Calculated properties

We ran r2SCAN shifted to the HSE06 gap on orthorhombic Ca2AsN3 [Cmce] and found that its refractive index along the a axis at 589 nm is 2.21, its index of refraction for b-polarized light (589 nm) is 2.33 and its refractive index nc at 589 nm is 2.30.
When triclinic RbHg2TcBr8 [P-1] is calculated with r2SCAN+rVV10, the calculated smallest valence-to-conduction band separation at the same k-point is 0.69 eV and the calculated Eg^SOC is 0.68 eV.
We ran r2SCAN on the hexagonal NaNd3GeS7(11-20) surface [P63] (outermost layer Nd, subsurface S) and found that its out-of-plane displacement of outer neodymium atoms (positive away from the slab centre) is -0.32 Å.
We ran HSE06 on trigonal Ba2CaBi2 [P-3m1] and found that its calculated band-gap energy is 0.44 eV.
When RbMgPO4 [Pnma] is calculated with HSE06, the calculated smallest valence-to-conduction band separation at the same k-point is 6.00 eV and the calculated Eg^SOC is 6.00 eV.
We ran HSE06 on an In vacancy next to Li on the Zn site in monoclinic InGaZnO4 [P2/m] (an ordered alloy) (remark: Li_Zn–v_In can rearrange into a lower defect) and found that its pairing energy (energy cost of separating the pair) for Li(Zn)^-1 + V(In)^-2 → (Li(Zn)–V(In))^-3 is -0.18 eV.
We ran r2SCAN+rVV10 shifted to the HSE06 gap on NbPS6 [I41/acd] and found that its calculated E_onset − Eg is 0.41 eV, its absorption threshold for vertical transitions at α = 10 μm⁻¹ is 2.58 eV, its direct absorption coefficient at 589 nm is 2.5 per μm and its theoretical maximum power conversion efficiency of a 0.5 μm thick solar cell from direct absorption is 22.3 %.
We ran r2SCAN on a neutral O vacancy in SrCa3Zr4O12 [R3] (O-rich) and found that its ΔEf is 7.04 eV.
When monoclinic CdZn2F6 [C2/m] is calculated with r2SCAN, the 4d orbital population per Cd atom (occupied states) is 10, the band center ε_4d − E_VBM of occupied Cd states is -5.38 eV, the 3d orbital population per Zn atom (occupied states) is 10, the band center ε_3d − E_VBM of occupied Zn states is -2.90 eV, the 2p orbital population per F atom (occupied states) is 5.8 and the band center ε_2p − E_VBM of occupied F states is -2.67 eV.
When holes in YAs3O9 [Cc] is calculated with r2SCAN + spin-orbit coupling (remark: The holes are so heavy that they may hop rather than move in bands, which the calculation assumes), the maximum S²σ/τ at room temperature is 6.2 ×10¹⁰ W/(m K² s), the maximum S²σ/τ at 600 K is 5.7 ×10¹⁰ W/(m K² s) and the maximum S²σ/τ at 900 K is 5.2 ×10¹⁰ W/(m K² s).
We ran r2SCAN+rVV10 on tetragonal RbNa2AsS4 [I-42m] and found that its valence-band separation Ev1 − Ev2 is 0.01 eV.
When monoclinic Ag2SnF7 [C2/c] is calculated with r2SCAN, the average on-site plus induced spin moment μs per Ag is 0.50 Bohr magnetons.
We ran r2SCAN+rVV10 on the (3-1-21) surface of ScAl3Te6 [P-31c] and found that its E_vac − E_VBM is 5.74 eV.
When SrPdAg4 [F-43m] is calculated with r2SCAN, the imaginary dielectric function ε2 (interband only) at 0.5 eV is 1.6, the imaginary dielectric function ε2 (interband only) at 0.75 eV is 23, the imaginary dielectric function ε2 (interband only) at 1 eV is 88, the imaginary dielectric function ε2 (interband only) at 1.25 eV is 37, the imaginary dielectric function ε2 (interband only) at 1.5 eV is 17 and the imaginary dielectric function ε2 (interband only) at 2 eV is 9.4.
When the Al0.3125In0.6875P/InSb0.1875P0.8125 heterojunction, strained to InP (001) is calculated with HSE06 + spin-orbit coupling, the conduction-band offset (InSb0.1875P0.8125 minus Al0.3125In0.6875P) is -0.486 eV, the valence-band offset (Al0.3125In0.6875P minus InSb0.1875P0.8125) is -0.536 eV, the calculated band gap of Al0.3125In0.6875P is 1.835 eV and the calculated band gap of InSb0.1875P0.8125 is 0.813 eV.
When tetragonal Ta2RuPtSn2 [I-42d] is calculated with r2SCAN shifted to the HSE06 gap, the no(589 nm) is 5.46 and the refractive index nc at 589 nm is 5.42.
We ran r2SCAN+rVV10 on amorphous Ta60Nb23La17 oxide (remark: a learned potential made the glass) and found that its mean Born charge of La is 4.58 e, its mean Born charge of Nb is 5.89 e, its mean Born charge of O is -2.46 e and its mean Born charge of Ta is 6.04 e.
When tetragonal SmCo9Si2 [I41/amd] is calculated with r2SCAN, the net magnetic moment excluding 4f moments is 12.79 μB per formula unit, the magnetization excluding 4f moments is 1.01 T and the percent spin polarization at the Fermi level excluding 4f moments is -29.
We ran r2SCAN+rVV10 on monoclinic C10H18N2O7 [Pc] and found that its ratio of bulk modulus to shear modulus is 2.09, its vl is 4.75 km/s, its transverse sound velocity is 2.57 km/s, its mean acoustic wave velocity is 2.87 km/s, its Debye temperature is 435 K and its κ_min is 1.4 W/(m K).
We ran r2SCAN+rVV10 with HSE06 band edges on a K vacancy in triclinic K2Au2SnS4 [P-1] (site 2i at 0.03 0.26 0.08) (remark: further charges may be stable) and found that its (0/-1) charge transition level above the VBM is 0.58 eV and its (0/-1) charge transition level below the CBM is 2.09 eV.
When tetragonal Sr2Ti2Sb2OF2 [I4/mmm] (+2% biaxial strain in the (001) plane) is calculated with optB88-vdW, the volume per atom is 20.3 Å³/atom.
We ran r2SCAN+D3(BJ) on monoclinic LaSc2H3At6 [Cm] and found that its enthalpy of formation is -1.24 eV/atom.
When HfRh [Pmma] is calculated with HSEsol, the volume per atom is 16.9 Å³/atom. As measured, HfRh (Pm-3m) has a volume of 16.80 Å³/atom (diffraction).
When the Ta(110)/CaF2(110) (fluorite structure) interface is calculated with r2SCAN+rVV10, the vertical distance across the interface is 2.39 Å.